First-principles data

crystal & symmetry & system & method & volume [Å³/atom] & experiment \\
\hline
AlLu$_2$ & I4/mcm, No. 140 & - & r2SCAN+rVV10 & 25.3 & - \\
Tl$_2$O & R$\bar{3}$m, No. 166 & - & DFT-r2SCAN & 23.9 & volume 22.51 Å³/atom (diffraction) \\
CoRuSi & F$\bar{4}$3m, No. 216 & - & vdW-DF-cx & 13.7 & - \\
Sc2Pt & I4/mcm & - & DFT-r2SCAN & 20.7 & Sc2Pt (Pnma): volume 20.24 Å³/atom (diffraction) \\
O3-VLiO$_2$ & - & - & DFT-PBE & 8.8 & - \\
CuCaSr & Pnma, No. 62 & - & DFT-r2SCAN & 34.4 & - \\
AlNiLi$_2$ & F$\bar{4}$3m, No. 216 & - & DFT-r2SCAN & 12.7 & - \\
MoTiN & I4$_1$md, No. 109 & +2.4% [100] uniaxial strain & DFT-PBE & 12.3 & - \\
NaCu3Se2 & P2/c & - & DFT-HSE06 & 20.9 & - \\
LiOCN & R3m & - & DFT-r2SCAN & 10.8 & - \\
Ag$_4$LiSbO$_4$ & P2/c, No. 13 & - & r2SCAN+rVV10 & 12.8 & - \\
NiYbGeF & P4/nmm, No. 129 & - & DFT-r2SCAN & 15.4 & - \\
HfGa$_2$Se$_4$ & P$\bar{3}$m1, No. 164 & - & DFT-r2SCAN & 26.1 & - \\
half-Heusler CoZrAs & - & - & DFT (LDA) & 15.6 & - \\
Rb2AgRhCl6 & Fm-3m & - & r2SCAN+rVV10 & 24.8 & - \\
C14 Laves phase Cd$_2$Ca & - & - & DFT-r2SCAN & 24.9 & - \\
ZnIr$_2$Li & P$\bar{3}$m1, No. 164 & - & DFT-r2SCAN & 13.7 & - \\
Na$_2$KBP$_2$ & I4/mmm, No. 139 & - & DFT-r2SCAN & 25.7 & - \\
PbNa$_2$F$_6$ & P$\bar{3}$1m, No. 162 & - & DFT-r2SCAN & 14.2 & - \\
Na2PdO3 & C2/m & - & HSE06+D3 & 10.5 & - \\
AlRu$_2$Mo & P4/mmm, No. 123 & - & SevenNet-0 (machine-learned potential) & 14.3 & - \\
švenekite (CaH$_4$As$_2$O$_8$) & - & - & DFT-r2SCAN & 10.9 & volume 10.99 Å³/atom (diffraction) \\
CsCl-type SbIn & Pm$\bar{3}$m, No. 221 & - & PET-OMAD-S (machine-learned potential) & 25.9 & SbIn (F-43m): volume 34.12 Å³/atom (diffraction) \\
PtNa$_2$C$_2$ & P$\bar{3}$m1, No. 164 & - & DFT-PBE & 18.8 & - \\
Mn$_2$Zr$_7$Te$_2$ & Imm2, No. 44 & - & DFT-r2SCAN & 21.9 & - \\
NiGdH$_3$ & Cmcm, No. 63 & - & DFT-r2SCAN & 9.6 & - \\
zincblende CdTe & F$\bar{4}$3m, No. 216 & - & DFT-PBEsol & 34.4 & volume 34.01 Å³/atom (diffraction) \\
AlRu$_2$Ti & P4/mmm, No. 123 & - & SevenNet-0 (machine-learned potential) & 14.0 & - \\
PdLaP & P6$_3$/mmc, No. 194 & - & DFT-PBE & 21.2 & - \\
Al$_3$CuNi$_2$Lu$_3$ & P$\bar{6}$2m, No. 189 & - & DFT-r2SCAN & 17.2 & - \\
zincblende BP & F$\bar{4}$3m, No. 216 & +0.8% [001] uniaxial strain & PET-MAD-S 1.6+D3(BJ) (machine-learned potential) & 11.6 & unstrained BP (F-43m): volume 11.77 Å³/atom (diffraction) \\
Tl$_2$Sr$_3$Ge & Cmcm, No. 63 & - & r2SCAN+rVV10 & 33.0 & - \\